First-principles data

Q: What does rev-vdW-DF2 give for Ni₃Fe₃SbAs₂ in P6̄2m (remark: not the ground state)?
A: The density of states within about 0.4 eV of the Fermi level is 0.895 states/eV per atom, the spin polarisation near the Fermi level is -47.66 % and the largest spin moment on one atom is 2.250 μB.

Task: estimate the DFT-LDA result for NbTaCa₄As₆ in C2.
Answer: density of states within about 0.4 eV of the Fermi level 0.218 states/eV per atom

Task: estimate the HSE12 result for Cd substituting for Mg (14-fold site) in Mg3La4Ge in P4/mmm (1 in 12).
Answer: density of states within about 0.4 eV of the Fermi level 0.664 states/eV per atom

Q: What does DFT (PBEsol) give for Au₂AgCo₃Sb₆ in R3̄?
A: The density of states within about 0.4 eV of the Fermi level is 0.651 states/eV per atom.

Q: What does r2SCAN meta-GGA give for Nb₉Ta₂ in C2/m?
A: The density of states within about 0.4 eV of the Fermi level is 1.366 states/eV per atom.

Q: What does r2SCAN meta-GGA give for Cd₂Ru in I4/mcm?
A: The density of states within about 0.4 eV of the Fermi level is 0.599 states/eV per atom, the highest zone-centre vibration of the computed cell is 277.3 cm⁻¹, the Drude plasma energy (mean over directions) is 5.750 eV, the Drude plasma energy (in the basal plane) is 4.937 eV, the Drude plasma energy (along c) is 7.102 eV and the resistivity times mean free path, ρλ (mean over directions) is 10.09 10⁻¹⁶ Ω m².

Q: What does OFR2 give for Mo₃Nb₂Ta in Cmmm?
A: The density of states within about 0.4 eV of the Fermi level is 0.733 states/eV per atom.

Q: What does DFT (PBEsol) give for Ni₄PdFe in P3̄m1 ((2+2) SL) (remark: doubtful)?
A: The density of states within about 0.4 eV of the Fermi level is 1.328 states/eV per atom, the spin polarisation near the Fermi level is -55.94 % and the largest spin moment on one atom is 2.524 μB.

Task: estimate the DFT (PBEsol) result for NpB₂C in R3̄m.
Answer: density of states within about 0.4 eV of the Fermi level 1.247 states/eV per atom, spin polarisation near the Fermi level 70.80 % and largest spin moment on one atom 2.810 μB
In experiments on it, the ordered moment is 0.3 μB (for Np, 4 K, 237Np Mössbauer spectroscopy).

Q: What does r2SCAN meta-GGA give for Zr₆HfN₇ in R3̄m (at p = 12 GPa)?
A: The density of states within about 0.4 eV of the Fermi level is 0.308 states/eV per atom.

Task: estimate the r2SCAN meta-GGA result for a neutral Zr vacancy in Zr2MoB6 in P6/mmm (27-atom cell).
Answer: density of states within about 0.4 eV of the Fermi level 0.283 states/eV per atom

Q: What does rMS-RPBEl give for the Pt_Pd defect (next to 10 Pd and 2 Te) in Pd₇Te in Fm3̄m (x_Pt = 3.57%)?
A: The density of states within about 0.4 eV of the Fermi level is 1.206 states/eV per atom.

Q: What does r2SCAN+rVV10 give for the Mo_Fe defect in ε-iron (1 out of 36) (remark: doubtful)?
A: The density of states within about 0.4 eV of the Fermi level is 0.980 states/eV per atom, the spin polarisation near the Fermi level is -64.86 %, the net spin moment of the cell is 93.96 μB and the largest spin moment on one atom is 2.879 μB.

Q: What does DFT-LDA give for Cr₂FeSrO₈ in P3̄m1?
A: The density of states within about 0.4 eV of the Fermi level is 0.266 states/eV per atom, the spin polarisation near the Fermi level is -98.41 % and the largest spin moment on one atom is 3.494 μB.

Q: What does HSE06 hybrid DFT give for W4Cr9 in R-3m (-2.4% biaxial strain in the (0001) plane, other dimensions held)?
A: The density of states within about 0.4 eV of the Fermi level is 0.672 states/eV per atom, the energy relative to the unstrained cell is 35.24 meV/atom and the mean in-plane stress, positive in tension is -19.90 GPa.

Q: What does DFT (PBEsol) give for the Cd_Al defect (site 5 of 5) in Al₅Ag₃ in P4mm (1 out of 20)?
A: The density of states within about 0.4 eV of the Fermi level is 0.287 states/eV per atom.

Task: estimate the HSE06 hybrid DFT result for CuHf₄P in P4/mcc.
Answer: density of states within about 0.4 eV of the Fermi level 0.646 states/eV per atom

Q: What does HSE06 hybrid DFT give for Ga7N2As3Sb2 in R3m (at 2 GPa)?
A: The density of states within about 0.4 eV of the Fermi level is 0.089 states/eV per atom.

Task: estimate the HISS result for Al₂PtCo in R3.
Answer: density of states within about 0.4 eV of the Fermi level 0.339 states/eV per atom

Task: estimate the TM result for AgRh₂Ba₄ in I4̄2d.
Answer: density of states within about 0.4 eV of the Fermi level 0.498 states/eV per atom

Q: What does BLYP give for Ni7AgCuSn3 in Imm2?
A: The density of states within about 0.4 eV of the Fermi level is 0.691 states/eV per atom.

Task: estimate the r2SCAN meta-GGA result for the V_Fe[0] defect (next to 8 Ni and 4 Pt) in Ni₉Pt₃Fe₄ in Cmmm (32 atoms per supercell).
Answer: density of states within about 0.4 eV of the Fermi level 0.552 states/eV per atom, spin polarisation near the Fermi level -52.23 %, net spin moment of the cell 38.45 μB and largest spin moment on one atom 3.364 μB

Q: What does AM05 give for GaPd₄Ba₂Sb₃ in P4̄m2?
A: The density of states within about 0.4 eV of the Fermi level is 0.552 states/eV per atom.

Q: What does rev-vdW-DF2 give for FeRu4CoAl6 in Amm2 (remark: not the ground state)?
A: The density of states within about 0.4 eV of the Fermi level is 0.714 states/eV per atom, the spin polarisation near the Fermi level is -33.76 % and the largest spin moment on one atom is 1.612 μB.